First-principles data

| Crystal | Symmetry | System | experiment | Functional | Remark | Result |
|---|---|---|---|---|---|---|
| Ta₂NbWRu₂ | Cmmm | -1.5% [001] uniaxial strain | - | HSE06 | - | lowest optical-branch frequency at the BZ center (negative for an imaginary mode) 102.6 1/cm |
| PbFCl-type BaFI | - | - | - | PBEsol+D3 | - | lowest optical-branch frequency at the BZ center (negative for an imaginary mode) 69.13 1/cm |
| ZrNiAl-type LaPdSn | - | +3% [112̄0] uniaxial strain | - | CHGNet 0.3.0 (machine-learned potential) | - | lowest optical-branch frequency at the BZ center (negative for an imaginary mode) 32.34 1/cm |
| Hf₂CdC | R3̄m | - | - | PET-OMat-S (machine-learned potential) | - | lowest optical-branch frequency at the BZ center (negative for an imaginary mode) 72.77 1/cm |
| Sr2P2O7 | C2/m | +2.25% shear strain between [001] and [010] | - | r2SCAN+D4 | - | lowest optical-branch frequency at the BZ center (negative for an imaginary mode) 43.14 1/cm; direction-averaged optical dielectric constant 2.576; orientationally averaged refractive index in the long-wavelength limit 1.605 |
| CsAgAsCl₆ | C2 | +1% [001] uniaxial strain | - | HSE03 | - | lowest optical-branch frequency at the BZ center (negative for an imaginary mode) 25.09 1/cm |
| TaNbMo₈ | Cmmm | (001)-plane biaxial strain: +1% | - | r2SCAN | - | lowest optical-branch frequency at the BZ center (negative for an imaginary mode) 107.8 1/cm |
| ZnInGaGeN₄ | Pm | - | - | PBEsol | - | lowest optical-branch frequency at the BZ center (negative for an imaginary mode) 102.2 1/cm |
| Na₂MgZrS₄ | P2/m | lattice fixed to that of Na₂MgZrSe₄ | - | r2SCAN | - | lowest optical-branch frequency at the BZ center (negative for an imaginary mode) 40.76 1/cm; direction-averaged optical dielectric constant 5.161; orientationally averaged refractive index in the long-wavelength limit 2.272 |
| ZrS₂ | P6₃mc | (0001)-plane biaxial strain: -4.5%, cell clamped out of plane | - | r2SCAN+D3(BJ) | - | lowest optical-branch frequency at the BZ center (negative for an imaginary mode) 28.24 1/cm |
| Sr₂SCl₂ | P3̄m1 | - | - | r2SCAN+D3(BJ) | - | lowest optical-branch frequency at the BZ center (negative for an imaginary mode) 81.72 1/cm |
| BaIrF₆ | R3̄m | - | - | r2SCAN | doubtful | lowest optical-branch frequency at the BZ center (negative for an imaginary mode) -911.8 1/cm |
| Ge₂SeTe | Cm | - | - | SevenNet-0 (machine-learned potential) | - | lowest optical-branch frequency at the BZ center (negative for an imaginary mode) 70.05 1/cm |
| cubic SrTiO₃ | Pm3̄m | +3.38% [110]/[001] shear strain | unstrained SrTiO3 (Pm-3m): refractive index 2.49 (average index); unstrained SrTiO3 (cubic perovskite, Pm-3m): electronic permittivity 5.1 (single crystal, ellipsometry) | r2SCAN+D3(BJ)-ATM | - | lowest optical-branch frequency at the BZ center (negative for an imaginary mode) -96.77 1/cm; direction-averaged optical dielectric constant 5.639; orientationally averaged refractive index in the long-wavelength limit 2.375 |
| VP₂ | C2/m | - | - | PET-OMAD-S (machine-learned potential) | - | lowest optical-branch frequency at the BZ center (negative for an imaginary mode) 225.3 1/cm |
| PbGeAs₂ | I4̄2d | - | - | r2SCAN | - | lowest optical-branch frequency at the BZ center (negative for an imaginary mode) 38.10 1/cm |